ordered TaTiGe0.5Si0.5 (No. 99), keeping the Zr2Ti2GeSi lattice by HSE06 hybrid DFT -> lowest Γ-point phonon frequency excluding acoustic modes (imaginary reported as negative) -51.96 cm^-1
Ti3NbAl2C2 (No. 156) by r2SCAN meta-GGA -> volume per atom 14.0 Å³/atom
Cd31SnSe24S8 (No. 8) by HSEsol -> computed electronic band gap 1.50 eV
Ca3Ag6Sn5 (Immm) by r²SCAN+rVV10 -> density 7.09 g/cm³, energy above the lowest-energy combination of other phases 3 meV per atom, energy of cohesion 3.44 eV atom⁻¹, DOS at the Fermi level 0.38 per eV per atom
Fe4Ru3Pd (No. 187), double counting: fixed, kelvin: 600 by r²SCAN+DMFT at 600 K with a fixed double counting, paramagnetic -> Eg (DMFT, paramagnetic) 0.0 eV, largest dynamically screened local magnetic moment along a single axis in the paramagnetic phase (DMFT) 1.45 μB
MnGa4 (No. 229) by r2SCAN meta-GGA (remark: One compound that might be among its lowest competing phases, Mn6Ga29 (from the Materials Project, space group P-1, with 70 atoms in its primitive cell), went uncalculated, so the energy above the hull may be too low) -> E above hull 0.0 meV per atom
GaSb3(PO4)6 (No. 146) by HSE06 hybrid DFT -> computed electronic band gap 4.90 eV
CuSi31B16P16 (No. 5) by r2SCAN meta-GGA -> G 87 GPa, E 210 GPa